Simulation summary

* zinc manganese titanium oxide (ZnMnTi2O6) in R3, #146, 600 K: r2SCAN+U κph 3.1 W/m-K, isotopically pure lattice thermal conductivity 3.2 W/m-K, κ_lat (grain size 100 nm) 2.6 W/m-K, lattice contribution to the thermal diffusivity 0.87 mm²/s, isochoric volumetric heat capacity 3.62 MJ/(m³ K), mode-heat-capacity-weighted average anharmonic linewidth as a percentage of frequency 6.8
* BaMo3O10 in P21/c, electrons: HSE06+SOC S at carrier concentration 1e+18 cm⁻³ and T = 600 K -697 μV K⁻¹, S at carrier concentration 1e+19 cm⁻³ and T = 600 K -499 μV K⁻¹, S at carrier concentration 1e+20 cm⁻³ and T = 600 K -301 μV K⁻¹, S at carrier concentration 1e+21 cm⁻³ and T = 600 K -105 μV K⁻¹
* AgFe(SeO3)2 in Pna21: r2SCAN+U and HSE06 highest longitudinal piezoelectric constant e 0.09 C/m2, maximum longitudinal piezoelectric strain constant 2.0 pC/N, max. shear d coefficient 5.0 pC/N, magnitude of dh 0.6 pC/N, largest longitudinal open-circuit electric field per unit uniaxial stress 19.2 mV m/N, max. thickness-mode k² 0.1 %
* LaYPt2 intermetallic in Amm2, #38, biaxially strained by -0.8% in the (001) plane: hybrid DFT (HSE06) (remark: without LO-TO splitting) highest-frequency Γ mode without LO–TO splitting 152 cm^-1
* Zr2Zn intermetallic in Cmcm, #63: DFT (r2SCAN) interband imaginary permittivity ε″ at 0.5 eV 89, interband imaginary permittivity ε″ at 0.75 eV 58, interband imaginary permittivity ε″ at 1 eV 51, interband imaginary permittivity ε″ at 1.25 eV 34, interband imaginary permittivity ε″ at 1.5 eV 26, interband imaginary permittivity ε″ at 2 eV 21
* iron silver sulfide (Fe2AgS3) in Cmce, #64, N substituting for S (4-fold site), 1-in-12 replacement: DFT (PBEsol) (remark: doubtful: the cells may be in different spin or electronic states, so their differences needn't come from the stated change) ΔE_sub 1.25 eV
* Hf3Pt12Cu intermetallic in P4/mmm, #123: DFT (r2SCAN) average Bader volume of Hf 11.3 Å³, average Bader volume of Pt 17.2 Å³, average Bader volume of Cu 10.4 Å³
* Sr2MgAlIn2 intermetallic in Cm, #8, uniaxially strained by +2.25% along [010]: DFT (PBEsol) (remark: without LO-TO splitting) highest-frequency Γ mode without LO–TO splitting 231 cm^-1
* Pt(111) on YF3(010) (β-YF3 structure): r2SCAN+rVV10 (remark: this method failed a lab check: a work of adhesion's change between two substrates) work of separation W_sep 0.450 J m-2, interfacial work of adhesion (bounded above by 2γ of the metal) 0.450 J m-2
* Mn3ClF5 in Cmmm, #65: r2SCAN+DMFT at 600 K percentage of magnetic-ion-derived states at the poorer edge of the DMFT gap Eg, reported as 0 if Eg is zero or set by a wide band 0.00 %
* Na2GeTeO6 in P-31c, #163: DFT (r2SCAN) static dielectric constant 7.7
* scandium molybdenum germanide (Sc2Mo3Ge4) in Pnma, #62: DFT (r2SCAN) bulk modulus B0 162 GPa
* barium gallium oxide (BaGa4O7) in Pmn2_1, #31, Ni substituting for Ga, 4b (0.25, 0.19, 0.48): r2SCAN with HSE06 band edges zero-phonon energy for hole capture at a centre of charge -1 2.72 eV, Franck–Condon shift for hole capture at charge -1 1.15 eV, ⟨ħω⟩ (h⁺ capture, initial q = -1) 54 meV, lower-bound Huang-Rhys factor for capture of a hole by the defect with charge -1 21.3, classical barrier for nonradiative hole capture in charge state -1 0.53 eV, emission maximum assuming radiative hole capture by a center of charge -1 1.57 eV
* yttrium gallium sulfide (Y3GaS6) in Cmc2_1, #36, P substituting for S: r2SCAN, against HSE06's band edges EC − ED 1.91 eV, dopant acceptor level above the VBM 1.18 eV, depth of the defect's deepest level from the nearer band edge 1.18 eV
* C18H16BrNO2 in P-1, #2: r2SCAN+rVV10 a-axis electron effective mass 1.7 m₀, electron effective mass at 5° from [01−1] 17 m₀
* I-4 Ni3P(110) on P-6m2 WC(10-10): r2SCAN+rVV10 work of separation W_sep 3.33 J m-2, closest atomic contact across the interface 1.94 Å, Φ(Ni3P) − Φ(WC) -0.617 eV
* Ca2Cu2Al3 intermetallic in C2/m, #12: DFT (r2SCAN) (remark: metallic, and in good metals electrons carry most of the heat) bulk-to-shear modulus ratio 1.48, longitudinal sound velocity vL 5.91 km s⁻¹, S-wave velocity VS 3.52 km s⁻¹, mean acoustic wave velocity 3.90 km s⁻¹, θ_Debye 431 K, minimum lattice thermal conductivity κ_min 0.99 W/m-K
* CoAl3 intermetallic in P6_3/mmc, #194, uniaxially strained by +0.75% along [0001]: rMS-RPBEl density of states within about 0.2 eV of the Fermi energy 0.214 states/eV per atom, E_strain 0.645 meV atom⁻¹, uniaxial tensile stress (negative in compression) 2.038 GPa
* silver nickel telluride (AgNiTe2) in R-3m, #166: DFT (r2SCAN) magnetization M 0.14 μB per atom
* clinopyroxene zinc metasilicate in C2/c, #15, N substituting for O, site (0.14, 0.47, 0.47), multiplicity 8, Wyckoff letter f: r2SCAN with HSE06 band edges ZPL energy for electron capture by the 0 charge state 3.19 eV, relaxation energy E_rel (electron capture, initial charge 0) 1.28 eV, mean phonon energy of the q → q − 1 electron-capture transition with q = 0 81 meV, lower-bound Huang-Rhys factor for capture of an electron by the defect with charge 0 15.8, classical barrier for nonradiative electron capture in the 0 charge state 0.71 eV, Eem (radiative e⁻ capture, initial charge 0) 1.91 eV
* lithium scandium vanadium oxide (Li3Sc2VO6) in P-1, #2: r2SCAN+U shifted to the HSE06 gap n (λ = 589 nm, E at 32° to b) 1.88, refractive index at 589 nm in a direction 31° from the a axis 2.01, n (λ = 589 nm, E at 59° to b) 2.04
* monoclinic CuNbO3(110) with a cubic cobalt monosilicide (110) overlayer: r2SCAN+rVV10 closest atomic contact across the interface 1.68 Å, interfacial dipole shift 0.18 eV
* lanthanum aluminate in R-3, #148: optPBE-vdW volume 12.8 A^3/atom [measured: LaAlO3 (Pm-3m): volume = 11.08 Å³/atom (diffraction)]
* MgGe2F6 in Pmn2_1, #31: r2SCAN+rVV10 volume 14.1 A^3/atom
* Sr3Bi2Te2S4 in R-3m, #166, 600 K: r2SCAN+rVV10 κph 1.2 W/m-K, isotopically pure lattice thermal conductivity 1.2 W/m-K, κ_lat (grain size 100 nm) 0.97 W/m-K, lattice contribution to the thermal diffusivity 0.85 mm²/s, isochoric volumetric heat capacity 1.39 MJ/(m³ K), mode-heat-capacity-weighted average anharmonic linewidth as a percentage of frequency 4.4
* amorphous Ga2O3, Ga vacancy, mean over sites: hybrid DFT (HSE06) (remark: this method failed its lab check; a learned potential made the glass) transition level ε(-2/-1) measured from the VBM 2.42 eV, transition level ε(-2/-1) measured down from the CBM 1.33 eV, transition level ε(-3/-2) measured from the VBM 1.93 eV, transition level ε(-3/-2) measured down from the CBM 1.82 eV, transition level ε(-3/-1) measured from the VBM 2.17 eV, transition level ε(-3/-1) measured down from the CBM 1.58 eV
* Ti4TaIn in C2/m: DFT (r2SCAN) DOS at the Fermi level 1.02 per eV per atom
* NiSnTeO6 in P-31c, #163, 600 K: r2SCAN+U single-grain lattice thermal conductivity κl (a axis, 100 nm grain) 6.7 W/m-K, lattice thermal conductivity along the b axis within a single 100 nm grain 6.7 W/m-K, intragrain lattice thermal conductivity along c for a grain size of 100 nm 7.3 W/m-K
* sodium vanadium manganese hydride (Na2VMnH6) in Fm-3m, #225: DFT (r2SCAN) maximum local magnetic moment 3.60 μ_B, μ0M 0.00 T, energy gain of the FM state over the most stable alternative spin configuration -2 meV per magnetic atom
* magnesium iridium silicide (Mg2Ir3Si) in Cmmm, #65: DFT (r2SCAN) Ir 5d contribution to N(EF) in states per eV per Ir atom 0.21, Si 3p contribution to N(EF) in states per eV per Si atom 0.10
* Zn4SeS3 in P-43m, #215: DFT (r2SCAN) αV/3 at 300 K 7.5 10⁻⁶/K, mean CLTE, 300 K to 1000 K 8.3 10⁻⁶/K, direction-averaged linear thermal expansivity at 300 K from a full quasi-harmonic calculation 7.8 10⁻⁶/K, thermodynamic Gruneisen parameter (300 K) 0.89, isochoric temperature derivative of pressure at 300 K 1.7 MPa/K, ΔVZP/V_static 0.50 % of volume
* Na3Ba3Bi2As in P-62m: r2SCAN+rVV10 splitting of the top two valence bands 0.35 eV